Calculated properties

## Bi3 O2 Se3 in No. 139
GW (G₀W₀@r2SCAN) results
calculated band gap: 1.03 eV

## Al1 Hg2 In3 Y6 in No. 107
DFT (PBEsol) results
volume: 24.8 Å³/atom

## Al1 Si1 Ta1 in No. 43
r2SCAN meta-GGA results
states at the Fermi level per eV per atom of its element (Ta 5d): 0.59
states at the Fermi level per eV per atom of its element (Al 3p): 0.090
states at the Fermi level per eV per atom of its element (Si 3p): 0.11

## Pd1 Rh2 Sc4 Zn1 in No. 166
r2SCAN meta-GGA results
states at the Fermi level per eV per atom of its element (Sc 3d): 0.50
states at the Fermi level per eV per atom of its element (Rh 4d): 0.40
states at the Fermi level per eV per atom of its element (Pd 4d): 0.21
states at the Fermi level per eV per atom of its element (Zn 3d): 0.010

## B1 Cr1 F5 in No. 15
r2SCAN+U results
remark: the magnetic order is undecided
magnetic moment: 0.57 μB/atom

## B1 Cu1 Pt6 Y2 in No. 166
r2SCAN meta-GGA results
electrons per atom (filled shells, Y 4d): 1.9
band centre from the Fermi level (filled shells, Y 4d): -3.10 eV
electrons per atom (filled shells, Pt 5d): 9.0
band centre from the Fermi level (filled shells, Pt 5d): -3.33 eV
electrons per atom (filled shells, Cu 3d): 9.7
band centre from the Fermi level (filled shells, Cu 3d): -2.62 eV

## Fm3̄m Cu (111) contact on P4₂/ncm AuI (001)
r2SCAN+rVV10 with HSE06 band edges results
remark: this method failed a lab check: a barrier's change between two metals on one substrate
electron barrier: 1.21 eV
hole barrier: 0.895 eV

## Ir1 P1 Se1 in No. 31
r2SCAN with spin–orbit coupling results
r2SCAN gap with the coupling: 0.93 eV

## Cu2 F6 Pt1 in No. 15
r2SCAN+rVV10 results
magnetic moment: 0.00 μB/atom

## FrRbS in P63/mmc
HSE06 hybrid DFT results
calculated band gap: 2.99 eV

## Zn3In in I4/mmm
SOGGA results
density of states within about 0.2 eV of the Fermi level: 0.293 states/eV per atom

## Cs3 La3 S3 Se1 Te2 in No. 8
BEEF-vdW results
remark: doubtful
electron effective mass: 0.74 m_e

## bismuth oxyselenide (Bi₂O₂Se) in No. 15
r2SCAN+rVV10 results
mean Bader basin volume (Bi): 20.4 Å³
mean Bader basin volume (O): 13.7 Å³
mean Bader basin volume (Se): 30.2 Å³

## 15R-ZnS in R3m, S on Zn's site, site 3a at 0 0 0
r2SCAN with HSE06 band edges results
zero phonon line (hole capture at charge -1): 2.00 eV
relaxation energy (hole capture at charge -1): 0.88 eV
mean phonon energy (hole capture at charge -1): 21 meV
lower bound on the Huang Rhys factor (hole capture at charge -1): 42.2
classical barrier to nonradiative capture (hole capture at charge -1): 0.36 eV
emission peak if radiative (hole capture at charge -1): 1.12 eV

## Mn2 O6 Y1 in No. 162, (101̄1) slab
r2SCAN meta-GGA results
surface energy: 0.79 J/m2

## monoclinic As2Se3 in P21/c, Se 3d core level, reference: 2H-NbSe2, in space group 194
r2SCAN meta-GGA results
binding energy from the valence band top: 53.60 eV
binding energy shift: 0.50 eV
initial state part of the shift: 0.15 eV
screening part of the shift: 0.36 eV

## Fe1 Ge3 Sc3 in No. 12
r2SCAN meta-GGA results
volume: 17.9 Å³/atom

## I4₁/amd Sn (100) on P6/mmm YGa₂ (101̄1)
r2SCAN+rVV10 results
work of separation: 1.38 J/m²
shortest distance across: 2.73 Å
contact potential: -0.12 eV

## Np3 O14 Rb2 Te2 in No. 2
HSE06 hybrid DFT results
calculated band gap: 3.37 eV

## Ta₀.₂₅Nb₀.₇₅ON in No. 14, chemically disordered alloy
r2SCAN meta-GGA results
volume: 10.7 Å³/atom

## chromium tantalate (CrTaO₄) in No. 13
r2SCAN+U results
bulk modulus: 224 GPa
expt.: CrTaO4 (alloy, P42/mnm): bulk modulus = 181 GPa

## columbite-type nickel metavanadate in No. 60, at 600 K
r2SCAN+U results
median free path (heat carriers): 11 nm
median speed (heat carriers): 3.7 km/s
median lifetime (heat carriers): 2.4 ps

## Mn3 Si1 Zr2 in No. 194
r2SCAN meta-GGA results
electrons per atom (filled shells, Zr 4d): 3.2
band centre from the Fermi level (filled shells, Zr 4d): -1.85 eV
electrons per atom (filled shells, Mn 3d): 5.7
band centre from the Fermi level (filled shells, Mn 3d): -2.50 eV
electrons per atom (filled shells, Si 3p): 3.4
band centre from the Fermi level (filled shells, Si 3p): -3.47 eV

## ordered BaTe₀.₈Se₀.₂ in No. 71
r2SCAN+rVV10 results
gap slope with pressure: -57.8 meV/GPa
calculated gap slope with log volume: 1.94 eV
calculated least direct gap slope with log volume: 1.97 eV
hydrostatic bulk modulus: 33.6 GPa